First-principles data

We ran r2SCAN on Cu3ZrGe2 (C2/m) and found that its ⟨ε2^inter⟩ (800–2500 nm) is 34.

We ran TASK on ordered CdS0.25Te0.75 (Cm) and found that its calculated Eg (direct) is 1.655 eV.

We ran r2SCAN+rVV10 on Pb2Rb2Te2S (C2/m) and found that its Te 5s-band center vs. VBM (occupied states) is -10.61 eV, its number of electrons in occupied 5p states per Te atom is 4.7, its Te 5p-band center vs. VBM (occupied states) is -1.98 eV, its number of electrons in occupied 3p states per S atom is 5.0 and its S 3p-band center vs. VBM (occupied states) is -1.98 eV.

We ran PBEsol on ZnPb2SSe2 (P-3m1) and found that its lowest q = 0 optical phonon frequency ν_opt (minus sign if imaginary) is 36.28 cm-1.

When Al7As5Sb2 (R3m) (at 6 GPa) is calculated with PBEsol (remark: without LO-TO splitting), the ω_max(Γ) is 411 cm-1.

When Sn3Ga8Ca4Ge (I4/mmm) is calculated with AM05 (remark: doubtful: it includes the strain energy of another functional's geometry), the E_f is -0.34 eV per atom.

When MgInB2O6 (R-3) is calculated with r2SCAN, the average Bader charge of Mg is 1.78 e, the average Bader charge of In is 2.06 e, the average Bader charge of B is 2.42 e and the average Bader charge of O is -1.45 e.

When ZrTiCo2 (Cmcm) is calculated with r2SCAN, the Re(ε) at 633 nm is 11 and the imaginary relative permittivity (2nk) at 633 nm is 19.

When Ruddlesden–Popper V2Sr3O7 is calculated with r2SCANh, the E_f is -3.07 eV per atom.

We ran rVV10 on an isolated sheet of SbSeCl (P2_1/m) (2 layers) and found that its cleavage energy is 0.32 J/m^2.

When In12TiLa3 (P4/mmm) is calculated with r2SCAN, the total magnetic moment per atom is 0.00 Bohr magnetons per atom.

We ran r2SCAN with HSE06 band edges on Al on Ge's site in BeGeP2 (I-42d) (in the growth that favours it most) and found that its charge-state 0 formation energy (EF at the VB maximum) is 0.93 eV and its charge-state -1 formation energy (EF at the VB maximum) is 0.99 eV.

We ran r2SCAN on VNb2Te4 (C2/m) and found that its d ln M/d ln V is 0.78 and its K is 65.2 GPa.

When the V(Si)-Sn(Ge) complex in zincblende Si0.5Ge0.5 (F-43m) (an ordered alloy) is calculated with HSE06 (remark: another spin is within 0.1 eV), the total magnetic moment in charge state 0 is 2 μB.

When La4Mo6O19 (I23) is calculated with r2SCAN (remark: the magnetic order is undecided), the largest site-resolved magnetic moment is 0.27 μB, the spontaneous magnetization is 0.00 T, the modulus of the electron spin polarization P(EF) is 0.00 % and the ferromagnetic stabilization energy relative to the lowest competing magnetic order is -4 meV per magnetic atom.

When Sc2(SeO3)3·3H2O (R3c) is calculated with r2SCAN, the Kurtz–Perry effective second-harmonic generation coefficient dKP is 1.25 pm/V, the largest nonlinear optical coefficient d with fundamental and second harmonic polarised in the same direction is 2.89 pm/V and the Miller's delta is 0.160 pm/V.

When the (100) surface plane of Pd3Fe (I4/mmm) (5.8 Å film) is calculated with MEAM (force field), the surface formation energy is 1.98 J/m^2.

We ran PBEsol on HgZrS2 (R-3m) (remark: doubtful: it relaxed to a cell whose proportions differ from the given one's by over 8%; without LO-TO splitting) and found that its ω_max(Γ) is 334 cm-1.

We ran HSE06 on Sc substituting for Ca in BaCaTe4 (P4/nbm) (1 in 8) (remark: doubtful: it includes the strain energy of another functional's geometry) and found that its substitution energy E_sub is 1.26 eV.

When the point defect V(Pd) in PdSO4 (C2/c) is calculated with r2SCAN with HSE06 band edges (remark: further charges may be stable), the no-phonon line energy for electron trapping by the defect in charge state -1 is 1.02 eV, the Franck–Condon shift for electron capture at charge -1 is 0.67 eV, the average phonon energy ⟨ħω⟩ for electron trapping at a defect of charge -1 is 56 meV and the classical energy barrier to non-radiative electron capture by the defect in charge state -1 is 0.05 eV.

When MoW3Te2Se2S4 (P3m1) is calculated with r2SCAN+rVV10, the bulk modulus K is 54 GPa.

When CrCuO2 (Cmcm) (at 6 GPa) is calculated with PBEsol+SOC, the maximum site-projected spin moment is 2.582 μB and the largest magnitude of the atomic orbital moment μL is 0.028 μB. In experiments on CrCuO2 (R-3m), the ordered moment is 2.8 μB (for Cr, give or take 0.2, the largest moment of an elliptical helix, at 5 K, by neutron diffraction, on a single crystal).

When the (101) surface of La(H2PO2)3 (P-1) (ending in H (out of H2O) over PO, H, H, H, HO (out of H2O) and PO) is calculated with r2SCAN, the Δz of surface H (positive away from the slab center) is 0.03 Å.

We ran r2SCAN on Sn2W3 (Pmma) and found that its total magnetic moment per atom is 0.00 Bohr magnetons per atom.

We ran PBEsol, with the gap widened to HSE06's on InSiO3 (P-31m) and found that its ε∞ (scissor-corrected to the HSE06 gap) is 3.4 and its static relative permittivity εr with the bandgap opened to match HSE06 is 7.9.

When Ru5Hf2B2Sb (P4/mbm) is calculated with r2SCAN, the average volume per atom is 13.8 Å³ per atom.

When hexagonal AuSn(10-10)/tetragonal Sr3Ti2O7(001) is calculated with r2SCAN+rVV10 (remark: this method failed a lab check: work of separation), the work per unit area to separate the interface into two free surfaces is 0.747 J/m^2.

When PdPtSi2 (Pmn21) is calculated with vdW-DF-cx (remark: doubtful: it includes the strain energy of another functional's geometry), the E_f is -0.60 eV per atom.

When PuS (P6_3/mmc) (started as wurtzite) is calculated with SOGGA, the DOS near EF (about ±0.2 eV) is 3.041 states/eV per atom, the mean carrier speed at the Fermi energy is 0.703 10⁵ m/s, the spin polarisation of the electronic states near the Fermi level is 92.12 %, the maximum site-projected spin moment is 5.399 μB and the energy relative to the Pm-3m phase is 125.7 meV/atom.

When electrons in K2B2S7 (C2/c) is calculated with r2SCAN+SOC, the thermopower S with 1e+18 carriers/cm³ at 900 K is -737 uV/K, the thermopower S with 1e+19 carriers/cm³ at 900 K is -538 uV/K, the thermopower S with 1e+20 carriers/cm³ at 900 K is -340 uV/K and the thermopower S with 1e+21 carriers/cm³ at 900 K is -144 uV/K.

When MgScNi4 (F-43m) is calculated with HSE06, the calculated energy gap is 0.00 eV.

We ran mBEEF on Mn2RhIn (F-43m) (remark: not the ground state) and found that its DOS near EF (about ±0.2 eV) is 0.359 states/eV per atom, its mean carrier speed at the Fermi energy is 5.984 10⁵ m/s, its spin polarisation of the electronic states near the Fermi level is 21.30 % and its maximum site-projected spin moment is 3.998 μB.